DFT results

VBr2 [P-3m1]
functional: DD-r²SCANH
total magnetic moment per atom: 1.00 μB per atom

C9H7As3 [P-1], at 1 GPa
functional: CAM-B3LYP
computed electronic band gap: 3.90 eV

CsBeF3 [P212121], (001) surface, 19.4 Å film
functional: DFT-PBEsol
VBM depth below vacuum: 7.18 eV

Ge [Pm-3n]
functional: DFT-PBEsol
average volume per atom: 18.8 Å³/atom
experimental value: Ge (Fd-3m): volume = 22.64 Å³/atom (298 K, diffraction)

HfIrGe [P-6m2]
functional: mBEEF
ΔH_f: -0.86 eV per atom

Fe₃CoO₆ [R3]
functional: DFT-r2SCAN
total magnetic moment per atom: 0.50 μB per atom

LaPd4CuIn2 [R-3m], Pd 3d core level, reference: palladium, in space group 225
functional: DFT-r2SCAN
electron binding energy with the Fermi level taken as zero: 336.29 eV
chemical shift of the core level: 1.21 eV
core-level binding energy shift due to initial-state effects: 0.49 eV
relaxation contribution to the binding energy shift: 0.72 eV

CuK₂Sb [Cmcm]
functional: DFT-HSE06
computed max. energy gap near E_F: 1.744 eV
computed HOMO-LUMO energy gap ΔE_HL: 1.744 eV

TaHf₅C₄ [C2/m]
functional: DFT-r2SCAN
volume-specific absorption cross-section σ_abs/V of a small sphere in H₂O (400–700 nm): 17 μm²/μm³
volume-specific absorption cross-section σ_abs/V of a small sphere in H₂O (700–1350 nm): 6.4 μm²/μm³

Ni0.875Mg0.125WO4 [P2/c], random alloy
functional: r²SCAN+U
mixing enthalpy: 0.2 meV per atom
regular-solution coefficient of the mixing energy: 0.014 eV per shared site
total spin moment per atom: 0.00 μB per atom
volumetric mass density: 7.79 g/cm3
(V − V_Vegard)/V_Vegard: -0.1 %

MnVTiZrGe₂ [Pmc2₁], double counting: fixed, bands: pbesol, kelvin: 600
functional: PBEsol+DMFT at 600 K with a fixed double counting
magnetic-ion character at the poorer band edge in DMFT, set to 0 if gapless or if a wide band determines the gap: 0.00 %

Sb₂TeSe₂ [R3m]
functional: HSE06 + SOC
effective mass of electrons: 0.19 m_0

Ga₃PAsSb [Cm]
functional: rVV10
computed electronic band gap: 0.00 eV

AlGaBaTe₄ [P4/nbm], calculated at 600 K
functional: r²SCAN+rVV10
phonon frequency below which 50% of the heat is carried for a grain size of 100 nm: 33 cm⁻¹
phonon frequency below which 90% of the heat is carried for a grain size of 100 nm: 90 cm⁻¹

PtRhMnSc [F-43m]
functional: DFT-r2SCAN
Drude plasma energy ħΩ_p: 4.28 eV
rms electron group velocity at E_F: 5.34 ×10⁵ m/s
ρλ: 15.7 ×10⁻¹⁶ Ω m²
degree of transport spin polarisation: 42 %

PtCuAg₂O₄ [P2/m]
functional: DFT-r2SCAN
Néel point: 107 K
T_MFA: 269 K
θ_CW: -222 K
energy width of the spin-wave spectrum: 197 meV
speed of the fastest magnons: 94 km/s
lowest spin-wave speed c_min: 2.9 km/s

CuAg₃Cl₄ [I-42m]
functional: r²SCAN+rVV10
modulus of the chlorine nuclear quadrupole coupling e²Qq/h: 14.4 MHz
highest NQR transition frequency for Cl: 7.36 MHz

P6₃/mmc Ti₂AlC(0001) on top of F-43m GaP(110)
functional: r²SCAN+rVV10
minimum distance across the interface d_min: 2.43 Å
dipole potential step across the interface: 0.20 eV

Sr₃La₂Al₂O₁₁ [I4/mmm]
functional: DFT-r2SCAN
average volume per atom: 12.9 Å³/atom

Rb3Ca2NpS6 [C2/m]
functional: r²SCAN+rVV10 shifted to the HSE06 gap
refractive index extrapolated to infinite wavelength: 2.15
ion-clamped dielectric constant: 4.62
index of refraction at 589 nm: 2.36
double refraction at long wavelengths: 0.089
birefringence at 589 nm: 0.249
energy at which direct absorption first reaches 1 per micrometre: 2.07 eV

TiFeMgO₄ [P4₁]
functional: r²SCAN+U
mean atoms-in-molecules (AIM) basin volume for Mg: 5.3 Å³
mean atoms-in-molecules (AIM) basin volume for Fe: 9.3 Å³
mean atoms-in-molecules (AIM) basin volume for Ti: 6.8 Å³
mean atoms-in-molecules (AIM) basin volume for O: 14.0 Å³

VBaO₃ [Cm]
functional: r²SCAN+U
total magnetic moment per atom: 0.20 μB per atom

SrNa₄Sb₂ [R-3m]
functional: r²SCAN+rVV10
E_above_hull: 29 meV per atom
cohesive energy E_c: 2.46 eV per atom
volumetric mass density: 3.41 g/cm3
formation energy per atom including spin-orbit coupling: -0.732 eV per atom

Fm-3m MnS(100) on top of Fm-3m SrCl₂(110)
functional: r²SCAN+rVV10
separation work: 0.493 J m-2
minimum distance across the interface d_min: 2.71 Å
dipole potential step across the interface: 0.782 eV

GaTi₂C [R-3m]
functional: DFT-r2SCAN
shear modulus: 105 GPa
Young's modulus E: 255 GPa
Poisson's ratio ν: 0.21
volumetric mass density: 5.42 g/cm3
bulk modulus of elasticity: 147 GPa
elastic anisotropy (universal index): 0.48

Zr₆O₁₁ [Pmm2]
functional: DFT-r2SCAN
first moment of the normalized zirconium partial phonon density of states: 202 cm⁻¹
first moment of the normalized oxygen partial phonon density of states: 436 cm⁻¹

La₆Sb₃As₂Te [C2/m], neutral La vacancy (V_La) (next to 3 As and 3 Sb), 36-atom cell, chemical potentials of the pure elements
functional: DFT (LDA)
remark: doubtful: it includes the strain energy of another functional's geometry
defect formation enthalpy ΔH_f: 5.31 eV

Pd₂La₂O₅ [P4₂/m], N dopant on an O site (N_O), Wyckoff position 8k (0.2, 0.59, 0.24)
functional: r²SCAN with HSE06 band edges
unpaired electron count at charge +1: 0.00
unpaired electron count at charge 0: 1
unpaired electron count at charge -1: 0.00

Ir₄NiCa₁₅O₂₄ [P2]
functional: r²SCAN+U
46 component of the elastic stiffness tensor in Voigt notation: 15.1 GPa

Ru₂CaBaO₆ [P3m1]
functional: SevenNet-0 (machine-learned potential)
average volume per atom: 15.0 Å³/atom

Pm-3m YMg(100) on R-3m LaCuO2(01-12)
functional: r²SCAN+rVV10
minimum distance across the interface d_min: 2.14 Å
dipole potential step across the interface: 0.95 eV

TcRhAcO₆ [P312]
functional: DFT-HSE06
computed electronic band gap: 1.20 eV